Researchers measured SnH4C5SNClO (P-1, 28 atoms per cell, 150 K, diffraction) and found that its cell volume V is 388.6 Å³. When Ba3SbFe3Si2O14 (langasite, P321, Z = 1, 10 K, synchrotron x-ray powder diffraction) is measured, the cell volume V is 328.9 Å³. Researchers measured K2ThTe3O12 (Pnma, Z = 4, 293 K, diffraction) and found that its cell volume V is 1049 Å³. Researchers measured BaSn3 (hexagonal Ni3Sn type, P63/mmc, 8 atoms per cell, single crystal, 120 K, single-crystal X-ray diffraction) and found that its cell volume V is 247.4 Å³.